At the DFT-r2SCAN level, Ba$_2$Pt$_3$O$_8$ (R$\bar{3}$m, no. 166) shows a mean atomic volume of 15.6 Å³/atom.
At the PET-MAD-S 1.6 (machine-learned potential) level, YB$_6$ (Pm$\bar{3}$m, no. 221) (+4.5% biaxial strain in the (001) plane, other dimensions held) shows a ΔE vs. the undeformed cell of 51.59 meV/atom and an average in-plane normal stress (+ tensile, − compressive) of 17.40 GPa.
At the DFT-HSE06 level, TiSnO4 (Pc) shows a computed lowest direct bandgap of 3.74 eV.
According to derived from perturbation theory for the dielectric response (r2SCAN), RbPdPS4 (I4/mcm) has a greatest of the three principal refractive indices of 2.50 and an average Pd BEC of 0.32 e.
At the MACE-MPA-0 (machine-learned potential) level, Zr$_2$HfCN$_2$ (I4/mmm, no. 139) shows a lowest zone-center optical phonon frequency (negative if imaginary) of 136.3 cm-1.
At the PET-OMat-S (machine-learned potential) level, inverse perovskite Sc$_3$InC shows a mean atomic volume of 18.9 Å³/atom.
At the DFT-r2SCAN level, cubic BAs (+1.2% biaxial strain in the (001) plane) shows a mean atomic volume of 13.9 Å³/atom. In experiments on unstrained BAs (F-43m), the volume is 13.63 Å³/atom (diffraction).
At the DFT-PBEsol level, ordered Zr$_{0.75}$Hf$_{0.25}$O$_2$ (P$\bar{4}$m2, no. 115) (-1.5% biaxial strain in the (110) plane) shows a ΔE vs. the undeformed cell of 6.949 meV/atom and an average in-plane normal stress (+ tensile, − compressive) of -6.909 GPa.
At the PBE+D3(BJ) level, a sheet of Sb2Te3 (R-3m) (1 layer) shows an energy of cleavage of 0.47 J/m^2.
At the r2SCAN+rVV10 level, BaSiO2Cl2 (P63/mmc) shows a volumetric mass density of 3.23 g/cm^3, a decomposition energy ΔE$_d$ (compound minus competing phases) of 53 meV/atom and a cohesive energy of 5.55 eV atom⁻¹.
At the r2SCAN0 level, NaTlS2 (R-3m) shows a computed minimum direct band gap of 2.596 eV.
At the at 0 K, r2SCAN+rVV10 level, Ag$_2$HgI$_4$ (I$\bar{4}$2m, no. 121) shows a largest linear electro-optic coefficient at constant strain of 11.55 pm/V, a constant-strain EO figure of merit n³r in the most favorable direction of 136.5 pm/V and a max. n³r^S/ε (ε parallel to the field) of 16.83 pm/V.
At the vdW-DF3-opt2 level, ordered Sr$_{0.5}$Ca$_{0.5}$F$_2$ (R$\bar{3}$m, no. 166) shows a volumetric mass density of 3.81 g/cm^3 and a decomposition energy ΔE$_d$ (compound minus competing phases) of 14 meV/atom.
According to GW (G₀W₀@r2SCAN), AsNaP₂S₃Se₃ (R3) (start: r²SCAN) has a computed band-gap energy of 2.50 eV.
At the DFT-PBE level, Cu$_2$CdI$_4$ (I$\bar{4}$2m, no. 121) shows a mean atomic volume of 34.6 Å³/atom.
According to AM05, MAX-phase Ti$_2$AlN (-2% biaxial strain in the (0001) plane) has a mean atomic volume of 12.5 Å³/atom.
At the GW (G₀W₀@PBE) level, sphalerite (ZnS) (+2.4% biaxial strain in the (001) plane) shows a computed minimum direct band gap of 3.174 eV. When unstrained ZnS (sphalerite, F-43m) is measured, the band gap is 3.6 eV (at Γ).
According to DFT-r2SCAN, C15 NaPt2 (Fd-3m) has an E$_{form}$ of -0.44 eV atom⁻¹.
According to DFT-r2SCAN, ordered HgSe$_{0.25}$S$_{0.75}$ (P$\bar{4}$3m, no. 215) (remark: doubtful: it includes the strain energy of another functional's geometry) has an alloy formation enthalpy from the F$\bar{4}$3m parent compounds HgS and HgSe of 3.835 meV/atom.
According to PBEsol+D3, Cs$_2$PbO$_3$ (Cmc2$_1$, no. 36) (at 4 GPa) (remark: doubtful) has a direction-averaged hole mass m$_h$ (harmonic mean) of 2.290 m_0.
According to r2SCAN+rVV10, NiAs-type MgS has a hole effective mass in the heaviest direction of 2.90 m_0, a vertical energy spacing from the valence band edge to the next band below of 0.00 eV, a smallest vertical gap to the next band up among states near the conduction band edge of 0.76 eV and a minimum splitting between the top two valence bands near the VBM of 0.00 eV.
At the DFT-PBEsol level, rutile GeO$_2$ shows an elastic stiffness coefficient c$_{33}$ of 533.4 GPa, an elastic stiffness coefficient c$_{44}$ of 142.2 GPa, a Poisson's ratio (Voigt–Reuss–Hill average) of 0.257, a longitudinal sound speed in the polycrystalline material of 8.154 km s⁻¹, a transverse sound velocity v$_t$ of the polycrystalline aggregate of 4.661 km s⁻¹ and a Debye temperature from elastic constants of 730.0 K. As measured, it has a C33 of 599.4 GPa (rutile structure, 298 K), a C44 of 161.5 GPa (rutile structure, 298 K), a Poisson's ratio of 0.26 (tetragonal, isotropic average), a longitudinal speed of sound of 8.56 km/s (rutile, 298 K), a transverse speed of sound of 4.9 km/s (rutile, 298 K) and a Debye temperature of 870 K (tetragonal).
According to a learned potential, quasi-harmonic to first order, on a structure that the potential relaxed and DFT didn't, CaLaON (F$\bar{4}$3m, no. 216) has a direction-averaged linear CTE at 300 K (MLIP) of 10.9 ×10⁻⁶ K⁻¹, a linear thermal expansivity α averaged over 300–1000 K with a machine-learned force field of 11.8 ×10⁻⁶ K⁻¹, an average Grüneisen parameter at 300 K from a machine-learning potential of 1.59, an α$_V$ K$_T$ (300 K, ML potential) of 3.48 MPa/K, a MLIP-predicted coefficient of thermal expansion α$_a$ at 300 K of 10.9 ×10⁻⁶ K⁻¹ and a coefficient of thermal expansion in the b direction at 300 K calculated with a machine learning interatomic potential of 10.9 ×10⁻⁶ K⁻¹.
According to r2SCAN+rVV10, TlLaO$_2$ (R$\bar{3}$m, no. 166) has a volumetric mass density of 8.21 g/cm^3.
According to HSE03, MgZnSe2 (P3m1) has a computed band-gap energy of 2.59 eV.
According to r2SCAN+rVV10, K$_2$PdP$_2$ (Cmcm, no. 63) has a volumetric mass density of 3.18 g/cm^3, a decomposition energy ΔE$_d$ (compound minus competing phases) of -64 meV/atom and a cohesive energy of 3.30 eV atom⁻¹. Experimentally, it has a density of 3.142 g/cm³ (K2PdAs2 type, X-ray).
At the DFT-r2SCAN level, Tl$_3$PO$_4$ (P6$_3$, no. 173) shows a volumetric mass density of 7.34 g/cm^3, a decomposition energy ΔE$_d$ (compound minus competing phases) of -190 meV/atom and a cohesive energy of 4.31 eV atom⁻¹.
At the DFT-r2SCAN level, NpAu2Cd2 (C2/m) shows an E$_{form}$ of -0.39 eV atom⁻¹.
According to DFT-PBEsol, K2GeF6 (P-3m1) has a relative permittivity ε$_r$ (electronic contribution, averaged over directions) of 2.103, a directionally averaged long-wavelength refractive index of 1.450 and a birefringence n$_∥$ − n$_⊥$ relative to the optic axis of -0.014. Experimentally, K2GeF6 (P-3m1) has a refractive index of 1.383 (single crystal, at 589 nm, in the basal plane).
According to DFT-PBE, Cs$_2$MgTiS$_4$ (Fddd, no. 70) has a mean atomic volume of 34.3 Å³/atom.
At the r2SCAN+U level, Ca$_{14}$Fe$_4$O$_{19}$ (C2/m, no. 12) shows a net magnetic moment μ of 0.00 Bohr magnetons per atom.
According to MACE-MPA-0 (machine-learned potential), Ta$_2$WN$_3$ (P$\bar{6}$, no. 174) has a lowest zone-center optical phonon frequency (negative if imaginary) of 34.84 cm-1.